Simulation summary

When BaSn2 intermetallic (P-3m1) is calculated with r2SCAN, the volume per atom is 36 Å³ per atom. Experiment gives it a volume of 34.65 Å³/atom (293 K, diffraction).
When calcium ruthenium nickel silicide (CaRuNiSi2) (I-4m2) is calculated with MACE-MPA-0 (machine-learned potential), the volume per atom is 16 Å³ per atom.
When C12H14CdN4O6 (P-1) is calculated with r²SCAN+rVV10, the volume per atom is 10 Å³ per atom.
We ran PBEsol on scandium indium gallium nitride (Sc2In2GaN5) (R3m) (pressurized to 20 GPa) and found that its volume per atom is 10 Å³ per atom.
When Sc4Ni2IrCu intermetallic (R-3m) is calculated with r2SCAN, the volume per atom is 16 Å³ per atom.
When carbon bisulfide (CS2) (Pnma) is calculated with MACE-MPA-0+D3(BJ) (machine-learned potential) (remark: doubtful: it relaxed to a cell whose proportions differ from the given one's by over 8%), the volume per atom is 25 Å³ per atom.
We ran PET-OMat-S (machine-learned potential) on Mn3HgS2Te2 (Cm) (remark: doubtful) and found that its volume per atom is 28 Å³ per atom.
When Hf8Ru3Pd intermetallic (P4/mmm) is calculated with MS0, the volume per atom is 18 Å³ per atom.
We ran HSE06 on manganese cadmium zinc oxide (Mn2CdZnO4) (I-42m) (remark: not the ground state) and found that its volume per atom is 14 Å³ per atom.
When ZnSrBaTeO6 (F-43m) is calculated with SevenNet-0 (machine-learned potential), the volume per atom is 14 Å³ per atom.
We ran r2SCAN on La2ScPd4Sn3 (P-4m2) and found that its volume per atom is 23 Å³ per atom.
When LaNi2Al2 intermetallic (Fddd) is calculated with r2SCAN, the volume per atom is 18 Å³ per atom.
When Zn2Cd3Se2Te3 (Imm2) (+2% equibiaxial strain in (010)) is calculated with PBEsol, the volume per atom is 30 Å³ per atom.
When Cu2GeSeTe2 (Cm) is calculated with HSE06, the volume per atom is 25 Å³ per atom.
When Ba3BiSnO4 (Pmmn) is calculated with r2SCAN, the volume per atom is 22 Å³ per atom.
When FeCd2 intermetallic (Cmcm) is calculated with HSE06, the volume per atom is 19 Å³ per atom.